Simulation summary

Task: estimate the PBEsol+DMFT result for orthorhombic TiNi3Al5 [Imm2].
Answer: electronic specific heat coefficient 12.555 mJ/(mol K²)

Q: What does PBEsol+DMFT give for tetragonal Fe5CoNi2 [I4/mmm] (ε_biax = -1% in the (001) plane)?
A: The electronic specific heat coefficient is 154.64 mJ/(mol K²).

Task: estimate the PBEsol+DMFT result for Ti8Ta [I4/mmm].
Answer: electronic specific heat coefficient 42.939 mJ/(mol K²)

Measurements on unstrained Nb2InC (P63/mmc) find a Sommerfeld coefficient of 12.6 mJ/(mol K²) (polycrystal, low-temperature heat capacity).
Q: What does PBEsol+DMFT give for rhombohedral Nb2InC [R-3m] (fixed Zr2InC cell)?
A: The electronic specific heat coefficient is 8.156 mJ/(mol K²).

Task: estimate the PBEsol+DMFT result for RuCo4InGa2 [I4/mmm].
Answer: electronic specific heat coefficient 27.504 mJ/(mol K²)

Q: What does PBEsol+DMFT give for tetragonal ScTiZn [P4/nmm]?
A: The electronic specific heat coefficient is 6.963 mJ/(mol K²).

Task: estimate the PBEsol+DMFT result for rhombohedral ordered NiTe0.5Se1.5 [R-3m].
Answer: electronic specific heat coefficient 4.605 mJ/(mol K²)

Q: What does PBEsol+DMFT give for CoNiTe4 [C2/m]?
A: The electronic specific heat coefficient is 7.188 mJ/(mol K²).

Task: estimate the PBEsol+DMFT result for hexagonal Sc6RuGa2 [P-62m].
Answer: electronic specific heat coefficient 19.539 mJ/(mol K²)

Task: estimate the PBEsol+DMFT result for cubic CrRh3 [Pm-3m].
Answer: electronic specific heat coefficient 36.524 mJ/(mol K²)

Q: What does PBEsol+DMFT give for tetragonal Fe2Al [I4/mmm]?
A: The electronic specific heat coefficient is 61.86 mJ/(mol K²).

Task: estimate the PBEsol+DMFT result for CoNiIr4 [P4/mmm].
Answer: electronic specific heat coefficient 24.660 mJ/(mol K²)

Measurements on MoP (P-6m2) find a Sommerfeld coefficient of 2.38 mJ/(mol K²) (from the heat capacity, on a single crystal).
Q: What does PBEsol+DMFT give for hexagonal MoP?
A: The electronic specific heat coefficient is 1.996 mJ/(mol K²).

Q: What does PBEsol+DMFT give for cubic FeNi3S4 [P-43m]?
A: The electronic specific heat coefficient is 25.432 mJ/(mol K²).

Q: What does PBEsol+DMFT give for monoclinic Zn2VSe2S2 [C2] ((1,1) superlattice)?
A: The electronic specific heat coefficient is 26.439 mJ/(mol K²).

Task: estimate the PBEsol+DMFT result for monoclinic Ni5Te8 [C2/m].
Answer: electronic specific heat coefficient 20.79 mJ/(mol K²)

Q: What does PBEsol+DMFT give for tetragonal Hf2Zr2MnFe3 [P4/mmm] ((4,4) superlattice)?
A: The electronic specific heat coefficient is 19.776 mJ/(mol K²).

Q: What does PBEsol+DMFT give for orthorhombic Sc2ZrNiCu2Al3 [Amm2] (ε_biax = +0.75% in the (100) plane)?
A: The electronic specific heat coefficient is 10.881 mJ/(mol K²).

As measured, Co (P63/mmc) has a Sommerfeld coefficient of 4.73 mJ/(mol K²) (low-temperature specific heat).
Task: estimate the PBEsol+DMFT result for α-Co [P63/mmc].
Answer: electronic specific heat coefficient 12.51 mJ/(mol K²)

Q: What does PBEsol+DMFT give for cubic NbCo4Pt [F-43m] (+3% (001) biaxial strain, out-of-plane dimension fixed)?
A: The electronic specific heat coefficient is 83.10 mJ/(mol K²).

Q: What does PBEsol+DMFT give for NbPt2S3Se3 [P3m1]?
A: The electronic specific heat coefficient is 7.101 mJ/(mol K²).

Q: What does PBEsol+DMFT give for 1T-VS2?
A: The electronic specific heat coefficient is 7.623 mJ/(mol K²).

Q: What does PBEsol+DMFT give for Ru3Co [P63/mmc]?
A: The electronic specific heat coefficient is 14.764 mJ/(mol K²).

Task: estimate the PBEsol+DMFT result for orthorhombic Zr2NbIr2 [Immm].
Answer: electronic specific heat coefficient 11.875 mJ/(mol K²)